At the r2SCAN+D4 level, monoclinic La6P2Se3S (C2, #5) shows a volume of 28 Å³/atom.
According to r2SCAN+rVV10, rhombohedral K4NaPa3Se8 (R-3m, #166) has a nearest neighbours (Pa–Se) of 2.88 Å, a nearest neighbours (Na–Se) of 3.00 Å and a nearest neighbours (K–Se) of 3.22 Å.
According to r2SCAN, monoclinic yttrium oxyhydroxide (YO(OH)) (P21/m, #11) has a formation energy of -2.9 eV/atom.
At the r2SCAN level, the (100) surface of ZrCuSi (Pnma) (ending in half a plane of Zr over half a plane of Zr and Cu) shows a work function of 3.8 eV.
At the rev-vdW-DF2 level, tetragonal Sc3Mn2Ag (P4/mmm, #123) shows a net magnetic moment of 0.5 μB/atom.
According to mTASK, monoclinic Sb4S2SeTe3 (Cm, #8) has a hole mass (harmonic mean over directions) of 0.324 m_e.
According to r2SCAN, hexagonal CaZnSn (P63mc, #186) has a superconducting temperature at other mu star (0.10) of 0.00 K and a superconducting temperature at other mu star (0.16) of 0.00 K.
At the r2SCAN+rVV10 level, orthorhombic Ag3Sn (100) deposited on orthorhombic CaNb2O4 (010) (remark: this method failed a lab check: work of separation) shows a work of separation of 1.05 J/m².
At the r2SCAN level, trigonal Zr4In2CP (P-3m1, #164) shows an electrons per atom (filled shells, C 2p) of 3.3, a band centre from the Fermi level (filled shells, C 2p) of -3.06 eV, an electrons per atom (filled shells, P 3p) of 3.6 and a band centre from the Fermi level (filled shells, P 3p) of -4.14 eV.
According to r2SCAN+rVV10, amorphous 64.6HfO2-11.6Al2O3-10.4Nb2O5-13.4ZrO2 (mol%) (remark: a learned potential made the glass; this method failed its lab check; its conductivities tend to be low) has a Allen-Feldman thermal conductivity (600 K) of 1.03 W/(m K).
At the r2SCAN level, amorphous Co60Hf19B16Si5 (remark: a learned potential made the glass) shows a harmonic heat capacity (100 K) of 0.173 J/(g K), a harmonic heat capacity (150 K) of 0.232 J/(g K), a harmonic heat capacity (200 K) of 0.267 J/(g K), a harmonic heat capacity (250 K) of 0.289 J/(g K), a harmonic heat capacity (300 K) of 0.303 J/(g K) and a harmonic heat capacity (400 K) of 0.319 J/(g K).
At the r2SCAN+U+rVV10 shifted to the HSE06 gap level, Fr4FeSbCl12 (P4/mmm) shows a refractive index at long wavelengths of 1.83, an electronic permittivity of 3.34, a refractive index at 589 nm of 1.97, a birefringence at long wavelengths of 0.016, a birefringence at 589 nm of 0.005 and an onset of direct absorption at 1 per μm of 2.00 eV.
At the r2SCAN+rVV10 shifted to the HSE06 gap level, C14H13N2O6V (P-1) shows a calculated onset above band gap of 0.03 eV, an onset of direct absorption at 10 per μm of 2.89 eV, a direct absorption at 589 nm of 0.00 per μm and an efficiency of an ideal solar cell 0.5 μm thick by direct absorption of 18.4 %.
According to r2SCAN with HSE06's shift, amorphous 67.5HfO2-20.5Nb2O5-11.9Y2O3 (mol%) (remark: a learned potential made the glass) has a calculated Tauc gap of 4.381 eV and a refractive index at 633 nm of 2.123.
At the r2SCAN+U level, orthorhombic AgCoPdO4 (Imma, #74) shows a mean on site force constant (Ag) of 102 N/m, a mean on site force constant (Co) of 461 N/m, a mean on site force constant (Pd) of 521 N/m and a mean on site force constant (O) of 243 N/m.
At the r2SCAN level, tetragonal CoAl3 (P42/mnm, #136) shows an electrons per atom (filled shells, Co 3d) of 8.2, a band centre from the Fermi level (filled shells, Co 3d) of -2.35 eV, an electrons per atom (filled shells, Al 3p) of 2.1 and a band centre from the Fermi level (filled shells, Al 3p) of -4.21 eV.
According to r2SCAN with spin–orbit coupling, tetragonal KIn2I3 (I4/mmm, #139) has a valence spin splitting of 0.00 meV, a valence spin splitting coefficient α of 0.00 eV Å, a conduction spin splitting of 0.00 meV and a conduction spin splitting coefficient α of 0.00 eV Å.
At the r2SCAN shifted to the HSE06 gap with spin–orbit coupling level, Ba2BiScO5 (Cmc21) shows a refractive index at long wavelengths of 2.16, an electronic permittivity of 4.68, a refractive index at 589 nm of 2.26, a birefringence at long wavelengths of 0.096, a birefringence at 589 nm of 0.118 and a Abbe number of 15.
According to r2SCAN, K2Sn2TeSe5 (P1) has a lowest optical phonon at the zone centre (negative if imaginary) of 40.25 cm⁻¹, a mean electronic relative permittivity of 5.892 and a long-wavelength refractive index (mean over directions) of 2.427.
According to GW (G0W0@r2SCAN), keatite (SiO2) (P43212) has a calculated band gap of 9.6 eV. When SiO2 (amorphous) is measured, the band gap is 8.9 eV (approximate).
At the r2SCAN+rVV10 level, ML phosphorene on a Cu (111) electrode shows a unrelaxed work of separation of 1.458 J/m², a spacing of 2.169 Å, a work function of the contact of 4.952 eV and a change of vacuum level on adding the sheet of -0.317 eV.
At the r2SCAN level, wurtzite HgS (P63mc) shows an elastic constant C44 of 12.35 GPa, a Poisson's ratio (Hill average) of 0.382, a longitudinal speed of sound in a polycrystal of 3.238 km/s, a transverse speed of sound in a polycrystal of 1.413 km/s and an elastic Debye temperature of 159.9 K. Experiment gives HgS (cinnabar, P3121) a longitudinal speed of sound of 2.4 km/s and a transverse speed of sound of 1.27 km/s. Experiment gives HgS (phase not stated) a Debye temperature of 152 K (calorimetric, extrapolated to 0 K).
According to r2SCAN with HSE06 band edges, V_O in monoclinic MgTeO4 (P2/c, #13) (Wyckoff 4g, x = 0.24, y = 0.12, z = 0.59, equilibrium with the decomposition phases) (remark: further charges may be stable) has a formation energy with Fermi level at valence band top (charge +2) of -1.30 eV, a formation energy with Fermi level at valence band top (charge +1) of -0.29 eV and a formation energy with Fermi level at valence band top (charge 0) of 1.12 eV.
At the HSE06+D3(BJ) level, Sb_Bi (site 1 of 2) in monoclinic bismuth disulfide (BiS2) (C2/m, #12) (1 out of 12) shows a calculated widest gap near the Fermi level of 1.702 eV and a calculated gap between filled and empty levels of 1.702 eV. Measurements on undoped BiS2 (C2/m) find an optical gap of 1.1 eV (at an unstated temperature, by UV-Vis-NIR spectroscopy).